DFT results

Formula; Symmetry; System; experimental value; Theory; Remark; Result
AgAu2Pd2Sn; P-4m2; -; -; PET-OMat-S (machine-learned potential); -; mean atomic volume 20.7 Å^3/atom
CuMgPd2; P4/mmm; -; -; DFT-r2SCAN; without LO-TO splitting; highest phonon wavenumber at q = 0 (without LO–TO splitting) 288 1/cm
BiSe2; C2/m; temperature: 300 K; -; r2SCAN+rVV10; -; "frequency ω at which the normalized cumulative κL of 100 nm grains reaches 50% 34 1/cm; frequency ω at which the normalized cumulative κL of 100 nm grains reaches 90% 98 1/cm"
Al7Cr; Fm-3m; -; -; DFT-r2SCAN; -; "Cr-3d N(EF) per eV per Cr atom 0.52; Al-3p N(EF) per eV per Al atom 0.25"
GaGeRu; F-43m; -; -; HISS; -; mean atomic volume 16.3 Å^3/atom
CrMoN4W2; P-6; -; -; DFT-PBEsol; -; "mean density of states in a window of roughly ±0.4 eV centred on EF 0.516 states/eV per atom; spin polarisation in the vicinity of the Fermi level 2.26 %; highest spin moment of any atom 0.167 μB; ΔE relative to the P-6m2 configuration -7.162 meV per atom"
Cu4Ge2SSe4Te; Cm; superlattice period 1 + 1; -; N12; -; heat of formation -0.18 eV per atom
Y3Co2Ge3; Cmcm; -; -; DFT-r2SCAN; -; "Co–Ge nearest-neighbor distance 2.38 Å; Y–Ge nearest-neighbor distance 2.92 Å"
PtS; P42/m; Ca substituting for Pt (site 1 of 3), 1 in 16; undoped PtS (P42/mmc): band gap = 0.64 eV (thermal gap); DFT-HSE06; -; "calculated largest eigenvalue gap in the neighborhood of the Fermi level 0.996 eV; calculated E_LUMO − E_HOMO 0.996 eV"
FeInO6Te; P42nm; -; -; r2SCAN+U and HSE06; -; static relative permittivity 14.1
B5CaF3O7; Cmc21; -; -; DFT-r2SCAN; -; "2p-projected electron count per B site in the occupied bands 1.0; B 2p-band center vs. VBM (occupied states) -5.15 eV; 2p-projected electron count per O site in the occupied bands 4.9; O 2p-band center vs. VBM (occupied states) -2.96 eV; 2p-projected electron count per F site in the occupied bands 5.6; F 2p-band center vs. VBM (occupied states) -3.56 eV"
Br5CsHg2; P21/m; -; -; r2SCAN and r2SCAN+rVV10; -; "electronic contribution to the dielectric constant 3.91; lattice contribution to the permittivity ε_latt 11.5; n 1.98; birefringence 0.217; optical reflectivity at photon energies below Eg 0.108; electronic dipole polarizability 31.7 Å³ per formula unit"
AsC2GeTi4; P-6m2; -; -; DFT-r2SCAN; -; "Vzz at the As nucleus -10.4 ×10²¹ V/m²; As-site field-gradient asymmetry parameter 0.00; modulus of the arsenic nuclear quadrupole coupling e²Qq/h 77.9 MHz; highest NQR transition frequency for As 38.9 MHz"
Al5GaP6; P-4m2; under 4 GPa; -; DFT-r2SCAN; -; "mean phonon thermal conductivity κph at a temperature of 300 K 54.72 W m⁻¹ K⁻¹; κ_lat ⊥ c at 300 K 62.21 W m⁻¹ K⁻¹; c-axis phonon thermal conductivity κph at T = 300 K 39.73 W m⁻¹ K⁻¹; isotopically pure lattice thermal conductivity κ_pure at 300 K, averaged over x, y and z 55.46 W m⁻¹ K⁻¹"
CaHfO7Si2; C2; -; -; DFT-r2SCAN; signs depend on the cell's orientation; "electro-optic tensor element r41 2.17 pm/V; electro-optic tensor element r43 -1.77 pm/V; electro-optic tensor element r32 -1.18 pm/V; electro-optic tensor element r52 0.74 pm/V; electro-optic tensor element r63 0.73 pm/V; electro-optic tensor element r22 0.57 pm/V"
Gd4O4Se4Ti; C2/m; -; band gap = 0.38 eV (polycrystal, transport gap); DFT-HSE06; -; calculated minimum direct band gap 1.40 eV